{"compound": "IrOs2PaB2", "space_group": "Cmmm, orthorhombic", "method": "GGA-PBEsol", "volume [Å3/atom]": 13.1}
{"compound": "Ni2CsSi2", "space_group": "I4/mmm, tetragonal", "method": "GGA-PBE", "volume [Å3/atom]": 22.7}
{"compound": "Bi2SnTe4", "space_group": "Cccm, orthorhombic", "method": "GFN1-xTB (tight binding)", "volume [Å3/atom]": 30.4}
{"compound": "Rb2ThO3", "space_group": "C2/m", "method": "r²SCAN", "volume [Å3/atom]": 20.2}
{"compound": "Ir2BaSi2", "space_group": "I4/mmm, tetragonal", "method": "r²SCAN", "volume [Å3/atom]": 20.5}
{"compound": "Sn2SbSe2I3", "space_group": "Cmc2_1, orthorhombic", "method": "r2SCAN+rVV10", "volume [Å3/atom]": 34.4}
{"compound": "NaCl-type strontium telluride", "method": "optB88-vdW", "volume [Å3/atom]": 37.4}
{"compound": "Sc8AgK7Cl16F16", "space_group": "Fmm2, orthorhombic", "method": "r²SCAN", "volume [Å3/atom]": 22.1}
{"compound": "NiDy2BaO5", "space_group": "Immm, orthorhombic", "method": "GGA-PBE", "volume [Å3/atom]": 13.9, "experiment": "volume 13.75 Å³/atom (diffraction)"}
{"compound": "Sb2AsTe2", "space_group": "C2/m, monoclinic", "method": "r2SCAN+rVV10", "volume [Å3/atom]": 30.5}
{"compound": "AlLaSr2O5", "space_group": "Fmmm, orthorhombic", "method": "r²SCAN", "volume [Å3/atom]": 14.3}
{"compound": "Cu2SiSe3", "space_group": "Imm2, orthorhombic", "method": "r²SCAN", "volume [Å3/atom]": 20.7}